Calculated properties

[GW (G0W0@r2SCAN)] trigonal As1 Ga2 In4 P5 [P3m1]: computed smallest direct gap = 0.951 eV
[HSE06 hybrid DFT] O6 Sb1 Sc1 Sr2, (010) film, about 11 Å thick, with Se for the outermost O: computed smallest direct gap = 1.545 eV
[PBEsol+D3(BJ)] ringwoodite (magnesium orthosilicate), +2% biaxial strain in the (110) plane: computed smallest direct gap = 4.644 eV [experiment: unstrained Mg2SiO4 (forsterite, Pnma): band gap = 8.8 eV]
[B1WC] Rb4HCl2Br [P2/m], -0.5% uniaxial strain along [100]: computed smallest direct gap = 4.842 eV
[DFT (PBEsol)] Ga4P3As [P-43m]: computed smallest direct gap = 1.153 eV
[r2SCAN meta-GGA] rhombohedral zinc silicon nitride [R3m], at 6 GPa: computed smallest direct gap = 1.286 eV
[GLLB-SC] tetragonal cadmium indium selenide [I4/m]: computed smallest direct gap = 2.210 eV [experiment: CdIn2Se4 (P-42m): smallest direct gap = 1.72 eV (photocurrent spectral response in a photoelectrochemical cell)]
[DD-r2SCANH] tetragonal Mg₃Hg₂Se₅ (magnesium mercury selenide) [I4̄m2], +1.5% biaxial strain in the (001) plane: computed smallest direct gap = 1.621 eV
[DFT (PBEsol)] RbLiZnO2 [C2/m], (100) surface, 14.3 Å film: computed smallest direct gap = 1.742 eV
[HSE06 hybrid DFT] AgPS [Pnma], at 1.5 GPa: computed smallest direct gap = 1.026 eV
[DFT (PBEsol)] CaInSbSe [R3m]: computed smallest direct gap = 0.555 eV
[HSE06@PBE] tetragonal HgZn₃S₄ (mercury zinc sulfide) [P4̄m2]: computed smallest direct gap = 2.256 eV